Formula; Space group; Case; Functional; Remark; Cell volume per atom [Å^3/atom]; observed
Al2Th2O5S2; I4/mmm; -; r2SCAN; -; 15.5; -
CuGaSnSe4; I-4; +2% biaxial strain in the (001) plane; PET-OMat-S (machine-learned potential); -; 26.5; -
Nb4S7SbTa2; Pm; -; r2SCAN; -; 20.8; -
AgAl2CuS4; I-42m; at 15 GPa; PET-MAD-S 1.6 (machine-learned potential); -; 17.1; -
CrMoPd6; P4/mmm; -; r2SCAN; -; 14.9; -
Ba2Ir3O12Sr; Cm; -; r2SCAN; -; 13.8; -
Rh0.75Ga1.25Se3; Cc; random solid solution; r2SCAN; The cell didn't keep the structure that is given, since its atoms moved up to 0.9 Å from their sites, so its values are those of a distorted form; 23.7; -
CaMn0.75Mo0.25O3; Pnma; random solid solution; r2SCAN+U; -; 11.1; -
CaMoO4; P4/nbm; -; SCAN+rVV10; -; 12.6; CaMoO4 (I41/a): volume = 12.98 Å³/atom (diffraction)
Ag5SnSr6; Cmmm; -; r2SCAN; -; 30.3; -
Cu2Fe3Nb(PO4)6; P1; -; r2SCAN+U; -; 12.2; -
CaF6Te; Fm-3m; -; SevenNet-0 (machine-learned potential); -; 20.8; -
Cr3SeI4Cl3; P3m1; -; r2SCAN+rVV10; -; 28.3; -
BrCl5Li2Sr2; P1; -; AM05; -; 25.0; -
As2ClFGe2S6; P-1; -; HSE06+D3; -; 23.4; -
K2PdS2; Immm; -; r2SCAN; -; 24.2; -